First-principles data

Formula & Space group & Case & lab value & Theory & Remark & Result \\
\hline
(110) IrMn surface & P4/mmm, No. 123 & 3.7 Å film & - & GGA-PBE & - & electronic density of states near the Fermi level (within about 0.2 eV) 1.443 states/eV per atom; spin polarisation in the vicinity of the Fermi level 26.16 % \\
CrNaSe2 & R-3m, No. 166 & - & - & GGA-PBE & - & enthalpy of formation -0.81 eV per atom \\
half-Heusler LiZnAs & F-43m & at 8 GPa & LiZnAs (F-43m) at ambient pressure: band gap 1.5 eV (direct) & GW (G0W0 from PBE) & - & calculated E_gap 1.33 eV \\
Li2CuTaS4 & P-42m & - & - & r2SCAN with independent particles and HSE06's gap, where absorption reaches 1 per μm & by direct transitions alone, 0.33 eV above the indirect gap & E(α = 1 μm⁻¹) 3.68 eV \\
Br3GeRb & Pna21, No. 33 & - & volume 34.80 Å³/atom (diffraction) & r²SCAN & - & cell volume per atom 35.8 Å³/atom \\
1T-PtSe2 & P-3m1, No. 164 & sheet, 1 layer & - & PBE+D3(BJ) & - & cleaving energy 0.66 J m-2 \\
BiCsSe2 & R-3m, No. 166 & - & - & HSE & - & calculated minimum vertical band gap 2.026 eV \\
AgS3Ta & Cmcm, No. 63 & - & AgS3Ta (phase not stated): density 6.82 g/cm³ (orthorhombic, layered) & vdW-DF3-opt2 & - & volumetric mass density 6.95 g/cm^3; energy above the convex hull of competing phases -24 meV/atom; total DOS at the Fermi energy 0.04 per eV per atom \\
Ba2N & R-3m, No. 166 & - & - & PBEsol+D3(BJ) & doubtful: it includes the strain energy of another functional's geometry & enthalpy of formation -0.58 eV per atom \\
Al3Rh & Pm-3m, No. 221 & - & - & PET-OMat-S (machine-learned potential) & - & enthalpy of formation -0.50 eV per atom \\
BN2Na3 & P21/c, No. 14 & - & - & PBE0@PBE & - & calculated widest band gap in the vicinity of the Fermi level 3.596 eV; calculated energy separation between the highest filled and lowest empty states 3.596 eV \\
Ba2Hg & I4/mmm, No. 139 & - & - & r²SCAN & - & calculated E_gap 0.00 eV \\
rock-salt BaS & - & - & optical gap 3.88 eV (at an unstated temperature) & GGA-PBE & - & calculated E_gap 2.23 eV \\
Fe4P12U & Im-3, No. 204 & - & net moment 0.0765 μB/atom (by high-field magnetisation) & r²SCAN & - & net magnetic moment μ 0.12 Bohr magnetons per atom \\
inverse perovskite Ba3OPb & - & - & - & GGA-PBEsol & without LO-TO splitting & highest phonon wavenumber at q = 0 (without LO–TO splitting) 160 cm^-1 \\
CN2Nb2V & P-6m2, No. 187 & - & - & GGA-PBEsol & - & enthalpy of formation -0.92 eV per atom \\